Simulation summary

1. Mg3Ir2RhIn3 (space group P-62m), (10-10) surface, 13.2 Å film: DFT-PBEsol DOS within ~0.2 eV of E_F 0.447 states/eV per atom
2. trigonal EuMg2As2 (space group P-3m1, trigonal), -1.5% biaxial strain in the (0001) plane: DFT (r2SCAN) DOS within ~0.2 eV of E_F 0.734 states/eV per atom, spin polarization around the Fermi energy 99.91 %, maximum site-projected spin moment 6.907 μB, strain energy per atom 4.482 meV atom⁻¹, average of the two in-plane principal stresses (tension taken as positive) -2.008 GPa
3. hexagonal Ag3Ta (space group P-6m2, hexagonal): hybrid DFT (HSE06) DOS within ~0.2 eV of E_F 0.396 states/eV per atom, avg. Fermi velocity v_F 6.745 10⁵ m/s, Voigt–Reuss–Hill shear modulus 40.29 GPa, polycrystalline Young's modulus (Hill) 108.4 GPa, elastic stiffness coefficient c11 196.0 GPa, elastic stiffness coefficient c12 111.4 GPa
4. cubic CdPt4Ba (space group F-43m, cubic): DFT-PBEsol DOS within ~0.2 eV of E_F 0.741 states/eV per atom, Voigt–Reuss–Hill shear modulus 48.35 GPa, polycrystalline Young's modulus (Hill) 130.8 GPa, elastic stiffness coefficient c11 200.4 GPa, elastic stiffness coefficient c12 121.8 GPa, elastic stiffness coefficient c44 55.50 GPa
5. tetragonal Pt8MoV (space group P4/m, tetragonal): DFT-PBEsol DOS within ~0.2 eV of E_F 1.093 states/eV per atom, Voigt–Reuss–Hill shear modulus 118.4 GPa, polycrystalline Young's modulus (Hill) 312.6 GPa, elastic stiffness coefficient c11 430.9 GPa, elastic stiffness coefficient c12 203.1 GPa, elastic stiffness coefficient c13 232.4 GPa
6. CaIrInSn (space group Cmc21), at 2 GPa: DFT (LDA) DOS within ~0.2 eV of E_F 0.461 states/eV per atom
7. tetragonal neptunium (space group P4/nmm, tetragonal), +3% biaxial strain in the (001) plane, other dimensions held: DFT-PBEsol DOS within ~0.2 eV of E_F 2.603 states/eV per atom, strain energy per atom 57.58 meV atom⁻¹, average of the two in-plane principal stresses (tension taken as positive) 15.53 GPa
8. hexagonal Ni3W (space group P6_3/mmc, hexagonal): optPBE-vdW DOS within ~0.2 eV of E_F 1.026 states/eV per atom, ΔE relative to I4/mmm 44.59 meV atom⁻¹
9. 3R-tantalum(IV) selenide: LDA (VWN) DOS within ~0.2 eV of E_F 0.818 states/eV per atom, avg. Fermi velocity v_F 2.638 10⁵ m/s
10. tetragonal Pd3Sc2Mg (space group P4/mmm, tetragonal), +1.2% uniaxial strain along [110]: TPSS (remark: doubtful) DOS within ~0.2 eV of E_F 0.496 states/eV per atom
11. monoclinic cuprous telluride (space group C2/m, monoclinic): HSE06+D3(BJ) DOS within ~0.2 eV of E_F 0.166 states/eV per atom
12. orthorhombic Ge5Si4C (space group Imm2, orthorhombic), +0.5% biaxial strain in the (001) plane: WC DOS within ~0.2 eV of E_F 0.095 states/eV per atom
13. CeOsSi3 (space group I4mm): optB86b-vdW DOS within ~0.2 eV of E_F 0.987 states/eV per atom
14. (110) tetragonal NbTi2CN2 surface (space group I4mm, tetragonal), 4.3 Å film: r2SCAN+SOC DOS within ~0.2 eV of E_F 0.378 states/eV per atom
15. trigonal Ga2Hf4CN (space group P-3m1, trigonal), on the lattice of Ti4Ga2CN: HSE12s DOS within ~0.2 eV of E_F 0.242 states/eV per atom
16. tetragonal Cu4PtIr3 (space group P4/mmm, tetragonal): rVV10 DOS within ~0.2 eV of E_F 1.384 states/eV per atom
17. (11-20) rhombohedral CoRuTa2Si2 surface (space group R-3m, rhombohedral), 7.8 Å film: DFT (r2SCAN) DOS within ~0.2 eV of E_F 0.737 states/eV per atom
18. orthorhombic TiSc2N3 (space group Immm, orthorhombic): r2SCAN+SOC DOS within ~0.2 eV of E_F 0.238 states/eV per atom
19. Ti2V4Pd3 (space group Fmm2), +4.5% shear strain between [010] and [001]: vdW-DF2 DOS within ~0.2 eV of E_F 1.556 states/eV per atom, strain energy per atom 6.807 meV atom⁻¹, stress in shear 2.997 GPa
20. Y3RhAgPdGa3 (space group P-6): WC DOS within ~0.2 eV of E_F 0.807 states/eV per atom
21. tetragonal sulphur (space group I4/mmm, tetragonal): r2SCAN+rVV10 DOS within ~0.2 eV of E_F 0.313 states/eV per atom, avg. Fermi velocity v_F 9.192 10⁵ m/s
22. tetragonal Zr2LaBaO5 (space group P4/mmm, tetragonal): WC DOS within ~0.2 eV of E_F 0.252 states/eV per atom
23. L12 CrPt3 (space group Pm-3m), -1.5% biaxial strain in the (001) plane: BEEF-vdW DOS within ~0.2 eV of E_F 1.323 states/eV per atom, spin polarization around the Fermi energy 54.44 %, maximum site-projected spin moment 2.842 μB, strain energy per atom 6.259 meV atom⁻¹, average of the two in-plane principal stresses (tension taken as positive) -4.503 GPa; vs experimental value: unstrained CrPt3 (Pm-3m): ordered moment 2.88 μB (for Cr, polarized neutron diffraction)
24. tetragonal ZnRu3Hf4 (space group P4/mmm, tetragonal), at 2 GPa: DFT (r2SCAN) DOS within ~0.2 eV of E_F 0.220 states/eV per atom